Simulation summary

We ran r2SCAN+U on CeNiPuO6 (P-31c) and found that its magnetization M is 0.00 μ_B/atom.

When Ga2AlN3 (I-4m2) (+0.8% uniaxial strain along [110]) is calculated with hybrid DFT (HSE06), the calculated smallest direct gap is 3.721 eV. Experimentally, Ga2AlN3 (alloy, P63mc) has a band gap of 4.09 eV (film, photoluminescence peak).

When Ni2PdSb (Pmmn) is calculated with DFT (r2SCAN) (remark: metallic, and in good metals electrons carry most of the heat), the B/G is 4.97, the longitudinal acoustic velocity is 4.63 km/s, the shear wave velocity is 1.84 km/s, the mean sound speed is 2.09 km/s, the θ_Debye is 259 K and the minimal lattice thermal conductivity (k_min) is 0.80 W/m-K.

When the (010) facet of MgTiO3 (P-1) (9.7 Å film) is calculated with mTASK, the surface EA is 2.75 eV.

We ran DFT (r2SCAN) on a Vac_Si (q = 0) center in Fe3Al2Si3 (P-1) (site 2i at 0.28 0.04 0.53, Si-rich) and found that its defect formation energy is 1.65 eV.

We ran DFT (r2SCAN) on ScNiRuAl (Pmmm) and found that its elastic constant C11 is 265 GPa, its elastic constant C12 is 117 GPa, its elastic constant C13 is 107 GPa, its elastic constant C22 is 274 GPa, its elastic constant C23 is 109 GPa and its elastic constant C33 is 271 GPa.

When ordered Si0.5Ge0.5 (P-3m1) (-1.5% biaxial strain in the (0001) plane) is calculated with GFN1-xTB (tight binding), the E(ε) − E(0) is 5.794 meV atom⁻¹ and the mean in-plane stress σ_∥ (positive = tensile) is -2.730 GPa.

When La6Mg5Ag (Cmmm) is calculated with DFT (r2SCAN), the minimum La–Ag interatomic distance is 3.36 Å and the minimum La–Mg interatomic distance is 3.37 Å.

When SrGeO3 (Pm-3m) is calculated with optB86b-vdW, the average volume per atom is 11.2 Å^3/atom. Experimentally, SrGeO3 (C2/c) has a volume of 15.91 Å³/atom (293 K, diffraction).

When MgCuGa2 (R3m) is calculated with DFT (r2SCAN), the worst-axis resistivity scaling figure of merit ρ_0 × λ is 14.3 ×10⁻¹⁶ Ω m².

We ran r2SCAN shifted to the HSE06 gap on Rb2BaHgF8 (P2/m) and found that its calculated absorption threshold measured from the band-gap energy is 0.00 eV, its lowest photon energy with direct absorption coefficient α_dir ≥ 10 μm⁻¹ is 1.92 eV, its linear absorption coefficient (direct transitions, 589 nm) is 13 per μm and its photovoltaic efficiency limit of a 0.5 μm film from direct optical transitions is 27.0 %.

When BiCrTe2 (R-3m) is calculated with r2SCAN+rVV10, the mean Bader effective charge Q_B of Bi is 0.26 e, the mean Bader effective charge Q_B of Cr is 0.99 e and the mean Bader effective charge Q_B of Te is -0.62 e.